Calculated properties

| crystal | space group | system | expt. | theory | remark | result |
|---|---|---|---|---|---|---|
| S12TeY6 | R-3, no. 148 | - | - | r²SCAN | - | calculated band gap with spin-orbit coupling 0.00 eV |
| calcium hafnium niobium arsenide Ca2HfNbAs4 | P2/m, no. 10 | - | - | r²SCAN | - | calculated band gap with spin-orbit coupling 0.00 eV |
| V-Sn compound V3Sn | Cmcm, no. 63 | - | V3Sn (Pm-3n): band gap 0 eV (a metal, no gap) | r²SCAN | - | calculated band gap with spin-orbit coupling 0.00 eV |
| WS1.25Se0.75 | P63/mmc | random alloy | - | HSE06 | - | calculated band gap with spin-orbit coupling 1.48 eV; calculated least direct gap 2.11 eV; calculated gap bowing 0.02 eV |
| MgSi0.875Ge0.125N2 | Pna21 | random alloy | - | HSE06 | - | calculated band gap with spin-orbit coupling 5.35 eV; calculated least direct gap 5.79 eV; calculated gap bowing 0.36 eV |
| Ba2C2I | P-1, no. 2 | - | - | HSE06 | - | calculated band gap with spin-orbit coupling 0.00 eV |
| ZnGe0.643Si0.357As2 | I-42d, no. 122 | disordered solid solution | - | HSE06 | - | calculated band gap with spin-orbit coupling 1.29 eV |
| rubidium indium bismuth hydride Rb2InBiH | P21/m, no. 11 | - | - | HSE06 | - | calculated band gap with spin-orbit coupling 0.00 eV |
| PbTe2 | I4/mcm | - | - | HSE06 | - | calculated band gap with spin-orbit coupling 0.00 eV |
| scandium tantalum nitride Sc2TaN3 | Pnma, no. 62 | - | - | HSE06 | - | calculated band gap with spin-orbit coupling 0.00 eV |
| Ni-Ir compound NiIr5 | Cmmm, no. 65 | - | - | r²SCAN | - | calculated band gap with spin-orbit coupling 0.00 eV |
| bismuth mercury nitride BiHgN | C2/m, no. 12 | - | - | HSE06 | - | calculated band gap with spin-orbit coupling 0.00 eV |
| Hf2W2C3 | C2/m | - | - | r²SCAN | - | calculated band gap with spin-orbit coupling 0.00 eV |
| Hf-Cr-Al compound HfCrAl6 | P4/mmm, no. 123 | - | - | r²SCAN | - | calculated band gap with spin-orbit coupling 0.00 eV |
| Si2.222Te0.778N4 | P1, no. 1 | disordered solid solution | - | HSE06 | The cell didn't keep the structure that is given, since its atoms moved up to 2.0 Å from their sites and the atoms of one kind of site moved 0.86 Å together, so its values are those of a distorted form | calculated band gap with spin-orbit coupling 1.85 eV |
| Hf-Ni-Ag compound Hf8Ni3Ag | P4/mmm, no. 123 | - | - | r²SCAN | - | calculated band gap with spin-orbit coupling 0.00 eV |
| As3AuTe4 | I4/mmm, no. 139 | - | - | r2SCAN+rVV10 | - | calculated band gap with spin-orbit coupling 0.00 eV |
| MgCd2ZnSb4 | P21 | temperature: 600, carriers: electrons, doping: 19 | - | r2SCAN's bands with HSE06's correction to the gap (with spin-orbit coupling) | - | calculated band gap with spin-orbit coupling 0.64 eV |
| Cu2ZnSn0.125Ge0.875S4 | I-4, no. 82 | disordered solid solution | - | HSE06 | - | calculated band gap with spin-orbit coupling 1.80 eV; calculated gap bowing 0.24 eV |
| Ba-Pd-Bi compound BaPd3Bi2 | C2/m, no. 12 | - | - | r²SCAN | - | calculated band gap with spin-orbit coupling 0.00 eV |
| rubidium potassium iridium oxide Rb3K2IrO6 | C2/m, no. 12 | - | - | r²SCAN | - | calculated band gap with spin-orbit coupling 0.00 eV |
| AuPSb2 | Pmm2, no. 25 | - | - | HSE06 | - | calculated band gap with spin-orbit coupling 0.00 eV |
| strontium iridium carbide Sr2IrC | I-42d, no. 122 | - | - | r²SCAN | - | calculated band gap with spin-orbit coupling 0.00 eV |
| Rh2PtBi4 | Fdd2 | - | - | r²SCAN | - | calculated band gap with spin-orbit coupling 0.00 eV |
| MgTi0.625Ge0.375O3 | R-3 | random alloy | - | HSE06 | - | calculated band gap with spin-orbit coupling 5.23 eV |
| K4Na3AgCl8 | R-3m | - | - | HSE06 | - | calculated band gap with spin-orbit coupling 4.96 eV |
| Hf-Cu-Zn compound Hf3Cu2Zn9 | Immm, no. 71 | - | - | r²SCAN | - | calculated band gap with spin-orbit coupling 0.00 eV |
| thallium copper mercury fluoride TlCuHg2F8 | P-1, no. 2 | - | - | r2SCAN+U | - | calculated band gap with spin-orbit coupling 0.00 eV |
| CaInBi2 | P4/mmm | - | - | r2SCAN+rVV10 | - | calculated band gap with spin-orbit coupling 0.00 eV |
| Ge3LaRh6Sb | P-6m2, no. 187 | - | - | HSE06 | - | calculated band gap with spin-orbit coupling 0.00 eV |
| TaFe2 | P63/mmc | - | band gap 0 eV (metallic, no gap) | r²SCAN | - | calculated band gap with spin-orbit coupling 0.00 eV |
| La-Rh-Au-Sn compound La2Rh4AuSn3 | P-4m2, no. 115 | - | - | r²SCAN | - | calculated band gap with spin-orbit coupling 0.00 eV |